[r2SCAN+rVV10] monoclinic S2SnTe2W (space group Cm), two-dimensional structure, layer number N = 1: cleaving energy = 0.4 J/m²
[r2SCAN+SOC] orthorhombic CrGeNO (space group Pmc2_1): m_orb(Cr) for M ∥ c = -0.023 μB, orbital magnetic moment of chromium with spins along the a axis = -0.018 μB
[r2SCAN] monoclinic S7Tm5 (space group C2/m): spectral width of the hyperbolic regime = 0.58 eV, average interband dielectric loss factor ε″ over the 800–2500 nm band = 3.3
[r2SCAN] tetragonal CuSn4Sr2Zn3 (space group P-4m2): bare intraband plasma frequency ħω_p = 4.28 eV, minimum unscreened plasma energy over polarizations = 2.89 eV, lowest plasmon energy ħω_pl = 12.36 eV, α_s (opaque sample) = 41 %, luminous transmittance of a 10 nm thick film = 20 %, spectral width of the hyperbolic regime = 0.24 eV
[r2SCAN+rVV10] triclinic K4S4Zr (space group P-1): principal EFG component V_zz at the Zr site = 2.91 ×10²¹ V/m², η_Q(Zr) = 0.58, Zr quadrupolar coupling magnitude = 12.4 MHz, highest-frequency Zr NQR line = 3.51 MHz
[r2SCAN] hexagonal Y3Zr4 (space group P6_3/m): Zr–Zr nearest-neighbor distance = 3.20 Å, nearest-neighbour Y–Zr distance = 3.28 Å
[r2SCAN+rVV10 with HSE06 band edges] Pa-3 MgTe2(110) on C2/m As2Te3(001): E_v(MgTe2) - E_v(As2Te3) = -0.225 eV, E_c(MgTe2) - E_c(As2Te3) = 0.853 eV
[PET-OMat-S+D3(BJ) (machine-learned potential)] rhombohedral Al2N5Sc2Y (space group R3m), (0001) biaxial strain, ε = +3% (remark: without LO-TO splitting): top zone-centre optical mode = 664 cm⁻¹
[r2SCAN+rVV10] tetragonal As3AuTh4 (space group I4/mmm): magnetization M = 0.0 μB/atom
[vdW-DF2] tetragonal molybdenum monoboride: volume per atom = 11 A^3/atom; vs experiment: volume 10.23 Å³/atom (diffraction)
[r2SCAN] tetragonal Ge2RhYZn (100) surface (space group I-4m2), film 6.0 angstroms in thickness: WF = 4.3 eV
[HSE06] VMoSi3Ge (space group Cm), +4.5% biaxial strain in the (100) plane: min. optical phonon freq. at Γ (imag. as negative) = 155.8 cm⁻¹
[r2SCAN+rVV10] rhombohedral Cl8CsLaZn2 (space group R-3): principal EFG component V_zz at the Cs site = 2.32 ×10²¹ V/m², η_Q(Cs) = 0.00, Cs quadrupolar coupling magnitude = 0.192 MHz, highest-frequency Cs NQR line = 0.041 MHz, principal EFG component V_zz at the La site = -1.17 ×10²¹ V/m², η_Q(La) = 0.00
[HSE06+D3(BJ)] monoclinic STeV (space group P2/m), in the ferromagnetic phase: calculated band-gap energy = 0.0 eV
[r2SCAN+rVV10] HfO2-ZrO2-Ta2O5-Al2O3 glass (32 mol% ZrO2, 7.4 mol% Ta2O5 and 6.9 mol% Al2O3, balance HfO2) (remark: a learned potential made the glass): harmonic heat capacity at 100 K = 0.132 J g⁻¹ K⁻¹, harmonic heat capacity at 150 K = 0.202 J g⁻¹ K⁻¹, harmonic heat capacity at 200 K = 0.257 J g⁻¹ K⁻¹, harmonic heat capacity at 250 K = 0.299 J g⁻¹ K⁻¹, harmonic heat capacity at room temperature = 0.330 J g⁻¹ K⁻¹, harmonic heat capacity at 400 K = 0.371 J g⁻¹ K⁻¹
[r2SCAN+rVV10] Cs3LaBi2S6 (space group C2/m): ⟨q_Bader⟩(Cs) = 0.79 e, ⟨q_Bader⟩(La) = 1.92 e, ⟨q_Bader⟩(Bi) = 1.38 e, ⟨q_Bader⟩(S) = -1.17 e
[r2SCAN] monoclinic IrMg8Rh2 (space group C2/m): ⟨q_Bader⟩(Mg) = 1.48 e, ⟨q_Bader⟩(Rh) = -3.71 e, ⟨q_Bader⟩(Ir) = -4.43 e
[r2SCAN] BaSrMgF6 (space group P-31c): number of 5p electrons per barium atom in filled states = 5.9, DOS-weighted average of E − E_VBM over occupied Ba 5p states = -8.37 eV, number of 2p electrons per fluorine atom in filled states = 5.8, DOS-weighted average of E − E_VBM over occupied F 2p states = -0.87 eV
[r2SCAN+rVV10] rhombohedral Br6HgK2Pb (space group R3): DOS-weighted average of E − E_VBM over occupied Hg 5d states = -5.93 eV, number of 4p electrons per bromine atom in filled states = 5.6, DOS-weighted average of E − E_VBM over occupied Br 4p states = -1.74 eV
[PBEsol] monoclinic Al4NiPt2 (space group C2/m): formation energy = -0.6 eV per atom
[r2SCAN+rVV10] monoclinic AgAlF4H3N (space group P2_1): E_ST(h⁺) = 0.74 eV, depth of the hole polaron level = 1.62 eV
[r2SCAN+rVV10] trigonal Au3CsSe2 (space group P-3m1): average vibrational frequency of the cesium atoms = 52 cm⁻¹, average vibrational frequency of the gold atoms = 69 cm⁻¹, average vibrational frequency of the selenium atoms = 164 cm⁻¹
[r2SCAN] tetragonal CoPd4 (space group I4/mmm): logarithmic derivative of the magnetic moment with respect to volume = -0.21, bulk modulus = 179 GPa
[r2SCAN] monoclinic Cl4SSm2 (space group C2/c), V_Cl^0 defect, 8f (0.09, 0.4, 0.42), under chlorine-rich growth conditions: unrelaxed defect formation energy = 4.43 eV, change in total magnetization ΔM (4f moments not counted) = 1 μB